Computed values

According to DFT-r2SCAN, CePd2Al3 (P6/mmm) has an atomisation energy per atom of 4.69 eV atom⁻¹, a N(EF) of 0.59 per eV per atom, a γ_band of 8.28 mJ/(mol K²) and a crystal density of 6.63 g/cm3. In experiments on CePd2Al3 (P6/mmm), the Sommerfeld coefficient is 379.8 mJ/(mol K²).
According to DFT-r2SCAN, tetragonal CuIn5 (I4/mcm) has an atomisation energy per atom of 2.63 eV atom⁻¹, a N(EF) of 0.39 per eV per atom, a γ_band of 5.52 mJ/(mol K²) and a crystal density of 7.57 g/cm3.
At the DFT-r2SCAN level, tetragonal MgIn4 (I4/m) shows an atomisation energy per atom of 2.31 eV atom⁻¹, a N(EF) of 0.41 per eV per atom, a γ_band of 4.90 mJ/(mol K²) and a crystal density of 6.48 g/cm3.
At the DFT-r2SCAN level, tetragonal Sr2Ir4GaSi3 (P-4m2) shows an atomisation energy per atom of 5.74 eV atom⁻¹, a N(EF) of 0.38 per eV per atom, a γ_band of 8.9 mJ/(mol K²), a crystal density of 10.23 g/cm3 and a formation energy with SOC of -0.827 eV atom⁻¹.
At the DFT-r2SCAN level, tetragonal MgIn2Sn (P4/mmm) shows an atomisation energy per atom of 2.46 eV atom⁻¹, a N(EF) of 0.45 per eV per atom, a γ_band of 4.28 mJ/(mol K²), a crystal density of 6.26 g/cm3 and a formation energy with SOC of -0.019 eV atom⁻¹.
At the DFT-r2SCAN level, Mg4In15Ga (P4/mmm) shows an atomisation energy per atom of 2.32 eV atom⁻¹, a N(EF) of 0.39 per eV per atom, a γ_band of 18.2 mJ/(mol K²) and a crystal density of 6.45 g/cm3.
According to DFT-r2SCAN, monoclinic Na4ScNp3N8 (C2/m) has an atomisation energy per atom of 4.88 eV atom⁻¹, a N(EF) of 0.04 per eV per atom, a γ_band of 1.4 mJ/(mol K²), a crystal density of 7.10 g/cm3 and a formation energy with SOC of -1.187 eV atom⁻¹.
At the DFT-r2SCAN level, YbIn (Pm-3m) shows an atomisation energy per atom of 2.83 eV atom⁻¹, a N(EF) of 0.77 per eV per atom, a γ_band of 3.62 mJ/(mol K²), a crystal density of 8.91 g/cm3 and a formation energy with SOC of -0.625 eV atom⁻¹.
According to DFT-r2SCAN, orthorhombic TaVAl (Imma) has an atomisation energy per atom of 5.66 eV atom⁻¹, a N(EF) of 0.65 per eV per atom, a γ_band of 4.62 mJ/(mol K²), a crystal density of 9.29 g/cm3 and a formation energy with SOC of -0.257 eV atom⁻¹.
According to r2SCAN+rVV10, rhombohedral Na3InU3Se8 (R-3m) has an atomisation energy per atom of 4.44 eV atom⁻¹, a N(EF) of 0.26 per eV per atom, a γ_band of 9.2 mJ/(mol K²), a crystal density of 6.22 g/cm3 and a formation energy with SOC of -1.384 eV atom⁻¹.
According to r2SCAN+rVV10, monoclinic NaTlUSe3 (P21/m) has an atomisation energy per atom of 4.18 eV atom⁻¹, a N(EF) of 0.36 per eV per atom, a γ_band of 5.04 mJ/(mol K²), a crystal density of 6.95 g/cm3 and a formation energy with SOC of -1.235 eV atom⁻¹.
According to DFT-r2SCAN, CaZnIn4 (Cmcm) has an atomisation energy per atom of 2.46 eV atom⁻¹, a N(EF) of 0.36 per eV per atom, a γ_band of 5.10 mJ/(mol K²) and a crystal density of 6.37 g/cm3.
According to DFT-r2SCAN, cubic TiNbMn2 (Fm-3m) has an atomisation energy per atom of 4.46 eV atom⁻¹, a N(EF) of 0.48 per eV per atom, a γ_band of 4.52 mJ/(mol K²) and a crystal density of 7.60 g/cm3.
According to r2SCAN+rVV10, rhombohedral Bi8Te9 (R-3m) has an atomisation energy per atom of 2.76 eV atom⁻¹, a N(EF) of 0.014 per eV per atom, a γ_band of 0.5 mJ/(mol K²), a crystal density of 7.88 g/cm3 and a formation energy with SOC of -0.177 eV atom⁻¹. When it is measured, the formation enthalpy is -286.9 kJ/mol (powder, 298 K, EMF of concentration cells).
According to DFT-r2SCAN, Nb2VRu9 (P4/mmm) has an atomisation energy per atom of 6.31 eV atom⁻¹, a N(EF) of 1.05 per eV per atom, a γ_band of 29.8 mJ/(mol K²) and a crystal density of 11.2 g/cm3.
According to DFT-r2SCAN, tetragonal FeIn3 (P42/mnm) has an atomisation energy per atom of 2.91 eV atom⁻¹, a N(EF) of 0.24 per eV per atom, a γ_band of 2.28 mJ/(mol K²) and a crystal density of 7.62 g/cm3.